Simulation summary

| Compound | Symmetry | System | expt. | Method | Remark | Result |
|---|---|---|---|---|---|---|
| monoclinic AsBePSi | Cc | - | - | r2SCAN | - | modulus of rigidity (G) 70 GPa; elastic modulus 167 GPa |
| NbN on AlN(0001) | - | - | - | r2SCAN with HSE06 band edges | this method failed its lab check | electron barrier height 3.26 eV; hole barrier height 2.35 eV |
| Zn3SnS2F6 | P-3m1 | - | - | r2SCAN | - | elastic stiffness constant C11 90.8 GPa; elastic stiffness constant C12 35.4 GPa; elastic stiffness constant C13 29.3 GPa; elastic stiffness constant C33 53.5 GPa; elastic stiffness constant C44 26.1 GPa; elastic stiffness constant C14 0.9 GPa |
| La3RuZn | P-1 | - | - | r2SCAN | - | worst-axis ρ0λ 33.3 ×10⁻¹⁶ Ω m² |
| orthorhombic AuSnTe | Pca2_1 | - | - | r2SCAN+rVV10 | - | unscreened Drude ħω_p 3.73 eV; lowest principal unscreened plasma frequency 3.53 eV; lowest plasmon frequency 14.91 eV; total solar absorptance of an opaque surface 42 %; daylight transmittance of a 10 nm film 19 %; width of the photon-energy range with hyperbolic dispersion 0.00 eV |
| monoclinic C6H10O6 | C2 | - | volume 9.23 Å³/atom (296 K, diffraction) | HSE06+D3 | - | cell volume per atom 9 Å3/atom |
| cubic Ni2ZnZr | Fm-3m | - | - | r2SCAN | - | D(EF) 0.65 per eV per atom |
| trigonal Cd2Sb2Sr | P-3m1 | - | - | r2SCAN+rVV10 and r2SCAN | - | dimensionless Fröhlich coupling strength for electrons 0.298; polaron binding energy for electrons 5.8 meV; electron polaron mass 0.12 m_0; valence-band Fröhlich constant 0.371; hole polaron binding energy 7.3 meV; effective mass of the hole polaron 0.26 m_0 |
| orthorhombic CuSnZr | Pnma | - | - | r2SCAN | - | elastic stiffness constant C11 170 GPa; elastic stiffness constant C12 104 GPa; elastic stiffness constant C13 74.7 GPa; elastic stiffness constant C22 167 GPa; elastic stiffness constant C23 105 GPa; elastic stiffness constant C33 194 GPa |
| tetragonal FeNbRh14 | P4/mmm | - | - | r2SCAN | - | Bader partial charge averaged over Nb sites 1.48 e; Bader partial charge averaged over Fe sites 0.79 e; Bader partial charge averaged over Rh sites -0.16 e |
| LiFeSn2O6 | C2/c | - | - | PET-OMat-S (machine-learned potential) | not the ground state | GH 39.92 GPa; Hill-averaged Young's modulus 105.6 GPa; ν_VRH 0.322; longitudinal acoustic velocity (polycrystalline average) 5.395 km/s; transverse acoustic velocity vT in polycrystalline form 2.764 km/s; Debye temperature (elastic) 396.2 K |
| rhombohedral NSe3Te4Y8 | R-3m | - | - | r2SCAN+rVV10 | - | formation energy -1.8 eV atom⁻¹ |
| cubic MoNbTiV | F-43m | - | - | r2SCAN | - | interband ε2 at 0.5 eV 85; interband ε2 at 0.75 eV 54; interband ε2 at 1 eV 51; interband ε2 at 1.25 eV 46; interband ε2 at 1.5 eV 29; interband ε2 at 2 eV 21 |
| tetragonal Ag3Ba2PtSn4 | P-4m2 | - | - | r2SCAN | - | D(EF) 0.49 per eV per atom |
| triclinic Ba2Cl8KMn | P-1 | - | - | r2SCAN+U+rVV10 | - | electric field gradient Vzz at K -3.31 ×10²¹ V/m²; quadrupole asymmetry parameter for potassium 0.54; K quadrupolar coupling constant CQ (absolute value) 4.83 MHz; frequency of the uppermost K NQR line 2.53 MHz; electric field gradient Vzz at Ba -6.99 ×10²¹ V/m²; quadrupole asymmetry parameter for barium 0.79 |
| orthorhombic AlNi3Pd3Ta | Fmm2 | - | - | EAM (force field) | - | frequency of the highest optical mode at Γ in the computed cell 302.2 cm-1; excess enthalpy over a mechanical mixture of P4/mmm TaPd6Al and P4/mmm TaNi6Al 46.90 meV/atom |
| tetragonal Al2NbV | P4/mmm | - | - | r2SCAN | - | dip position in the reflection spectrum 410 nm; reflectance at the local minimum of the reflection spectrum 47 % |
| hexagonal Al3Ba4Ge5 | P-6m2 | - | - | r2SCAN | - | intraband plasma frequency 3.38 eV; square root of the mean-square Fermi velocity 5.51 ×10⁵ m/s; ρ0λ product 24.2 ×10⁻¹⁶ Ω m²; plasma frequency along the direction where it is lowest 1.65 eV; ωp,max 3.97 eV; resistivity × MFP along the best axis 17.8 ×10⁻¹⁶ Ω m² |
| delafossite AgFeO2 | R-3m | - | - | r2SCAN+U | without scattering by spins | κph,a (300 K, r2SCAN+U BTE) 17.25 W/(m·K); lattice thermal conductivity along the b axis at 300 K (BTE, r2SCAN+U) 17.25 W/(m·K); c-axis lattice thermal conductivity at 300 K from the Boltzmann transport equation with r2SCAN+U 26.79 W/(m·K); lattice thermal conductivity along the most conductive direction at 300 K (BTE, r2SCAN+U) 26.79 W/(m·K); average κL at 300 K without isotope scattering (r2SCAN+U, phonon BTE) 20.62 W/(m·K) |
| orthorhombic BrHK2 | Pnma | - | - | r2SCAN+rVV10 | - | Br quadrupolar coupling constant CQ (absolute value) 4.19 MHz; frequency of the uppermost Br NQR line 2.29 MHz |
| NiPtCl6 | P-31c | - | - | r2SCAN+U+rVV10 | - | Cl quadrupolar coupling constant CQ (absolute value) 48.4 MHz; frequency of the uppermost Cl NQR line 25.6 MHz |
| tetragonal Be8Cd7P32PbSn16(1 0 1) surface | P-4 | - | - | r2SCAN | - | specific surface energy 0.7 J/m2 |
| hexagonal GaNi7 | P-6m2 | - | - | r2SCAN | - | real part of the dielectric function at 633 nm -11; dielectric loss factor ε″ at 633 nm wavelength 22 |
| Pn-3m Cu2O (110) deposited on Fm-3m PbSe (110) | - | - | - | r2SCAN+rVV10 with HSE06 band edges | - | VBO (Cu2O relative to PbSe) -0.19 eV |
| RbTlNpBr6 | P-31c | - | - | r2SCAN+U | - | cell volume per atom 41 Å3/atom |
| monoclinic In2O7Ti2 | C2/m | - | - | Boltzmann equation in r2SCAN | - | off-diagonal share of the lattice thermal conductivity at 300 K from r2SCAN Boltzmann transport 6.46 %; maximum-to-minimum directional phonon thermal conductivity ratio at 300 K from the r²SCAN functional 1.11; minimum over directions of the r2SCAN lattice thermal conductivity (LTC) at 300 K 5.87 W/(m·K); average frequency-normalised phonon broadening at 300 K at the r2SCAN level 3.2 %; direction-averaged lattice contribution to the thermal conductivity at 300 K from Boltzmann transport theory at the r2SCAN level 6.17 W/(m·K) |
| orthorhombic As2BaF22Xe5 | Fmmm | - | - | r2SCAN | - | bulk modulus K 18 GPa |
| orthorhombic CaMgSi | Pnma | holes in the valence band | - | r2SCAN+SOC | The undoped crystal's own electrons and holes change the coefficient by 10 μV/K or more up to 10¹⁸ per cm³ at 300 K, up to 10¹⁹ at 600 K and up to 10²⁰ at 900 K, and the second set's often at heavier doping and lower temperature too. Those values, of which some even have their sign reversed, hang on the gap, and on giving electrons and holes the same relaxation time. r2SCAN usually makes a gap too narrow. HSE06 gives these bands a gap of 0.29 eV | Seebeck coefficient at 900 K and a carrier concentration of 1e+18 cm⁻³ -25 uV/K; Seebeck coefficient at 900 K and a carrier concentration of 1e+20 cm⁻³ 145 uV/K; Seebeck coefficient at 900 K and a carrier concentration of 1e+21 cm⁻³ 97 uV/K |
| tetragonal CuO6PoRa2 | I4/mmm | - | - | r2SCAN shifted to the HSE06 gap | - | calculated energy difference ΔE (absorption onset minus band gap) 0.00 eV; energy at which direct absorption first reaches 10 per micrometre 1.43 eV; coefficient of direct absorption for 589 nm light 35 per μm; theoretical maximum power conversion efficiency of a 0.5 μm thick solar cell from direct absorption 27.7 % |
| triclinic C2Cu4MnS2 | P-1 | - | - | r2SCAN+rVV10 | - | mass density 5.14 g cm⁻³; energy above the lowest-energy combination of other phases 82 meV/atom; cohesive energy 4.86 eV atom⁻¹; D(EF) 0.11 per eV per atom |
| triclinic BaCl8Sn2V | P-1 | - | - | r2SCAN+U+rVV10 | - | formation energy -1.7 eV atom⁻¹ |
| Sn3S2Se4 | C2/m | sheet, 2 layers | - | r2SCAN+D3(BJ) | - | surface electron affinity 5.2 eV |